Simulation summary

Task: estimate the HSE06 result for tetragonal TlCu₂MnTe₄ (space group I4̄2m).
Answer: computed band gap 0.00 eV

Q: What does HSE06 give for CdHgTe2 (space group R3m)?
A: The computed band gap is 0.55 eV.

Q: What does HSE06 give for triclinic Li₇FeO₅F (space group P1)?
A: The computed band gap is 2.19 eV.

Q: What does PBEsol give for rhombohedral CsNS₃ (space group R3m) (with the lattice vectors of FrNS₃)?
A: The computed band gap is 0.00 eV.

Task: estimate the HSE06 result for monoclinic Y₄SnTe₂Se (space group P2/m).
Answer: computed band gap 0.00 eV

Task: estimate the r2SCAN result for BaLa4Ti4O15 (space group P3c1).
Answer: computed band gap 3.40 eV
As measured, BaLa4Ti4O15 (P-3c1) has a band gap of 3.85 eV (powder, diffuse reflectance onset).

Q: What does GW (G0W0@HSE06) give for tetragonal Sr₂Ca₂Bi₂S (space group I4/mmm)?
A: The computed band gap is 1.41 eV.

Q: What does DD-RSH-CAM give for tetragonal CaAg₂SnSe₄ (space group I4̄2m)?
A: The computed band gap is 1.82 eV.